Computed values

Crystal  Symmetry  lab value  Theory  Bulk modulus [GPa]
Au1 Y4 Zn3  P4/mmm  -  r2SCAN  71
Mg3CuAl3Si2  P-62m  -  r2SCAN  83
β-Ga2O3  -  bulk modulus = 202 GPa (β)  PET-OMAD-S (machine-learned potential)  165
CaPd2Ag4  I4/mmm  -  r2SCAN  100
Ca2 F8 Zr1  P-42_1c  -  r2SCAN  54
hcp Tl  -  bulk modulus = 35.9 GPa (hcp)  optB86b-vdW  33
As1 In1 Te1 Zn1  I2_12_12_1  -  r2SCAN  52
O6 Sc1 Ti2 V1  P1  -  r²SCAN+U  192
C4 Nb3 Ta1  Pm-3m  -  r2SCAN  319
Ni6 O8 Pd1  Fm-3m  -  r²SCAN+U  180
monoclinic PrAl3(BO3)4  -  -  r2SCAN  197
Mn2CoGa3  P4/mmm  -  r2SCAN  111
Cu1 Nb2 Se4  P3m1  -  r²SCAN+rVV10  61
Li1 O1 Tl1  R-3m  -  vdW-DF3-opt1  36
chalcopyrite AgGaTe2  -  bulk modulus = 41.2 GPa (by x-ray diffraction under pressure, on a powder)  r2SCAN  47
alpha-BeH2  Ibam  -  RPBE  18